formula, symmetry, lab value, functional, Reuss bulk modulus at 300 K by PBEsol [GPa]
NiH, P63/mmc, "NiH (gamma2, fcc metal lattice with octahedral H (rocksalt), Fm-3m): bulk modulus = 191 GPa (powder, 300 K, x-ray diffraction equation of state)", "PBEsol, Reuss's bound at 300 K", 197
Pd6Mg2B, "Fm-3m, no. 225", -, "PBEsol, Reuss's bound at 300 K", 150.8